DFT results

With a Pourbaix diagram (r²SCAN, with tabulated energies of ions and oxides), we obtain for BiTaO3S [Cmcm] a highest atomic fraction in aqueous or gaseous species (excluding O and H atoms) at pH 1 over the potential range −0.7 to 0.7 V of 33 %, a Pilling–Bedworth ratio for the O-containing solids formed at the material's least stable point from −0.7 to 0.7 V at pH 1 of 0.8 and a worst-case Pourbaix instability (pH = 1, E = −0.7 to 0.7 V) of 0.62 eV per atom.

With a Pourbaix diagram (r²SCAN+rVV10, with tabulated energies of ions and oxides), we obtain for defect chalcopyrite HgGa2Se4 [I-4] a highest atomic fraction in aqueous or gaseous species (excluding O and H atoms) at pH 1 over the potential range −0.7 to 0.7 V of 86 %, a Pilling–Bedworth ratio for the O-containing solids formed at the material's least stable point from −0.7 to 0.7 V at pH 1 of 0.0 and a worst-case Pourbaix instability (pH = 1, E = −0.7 to 0.7 V) of 0.67 eV per atom.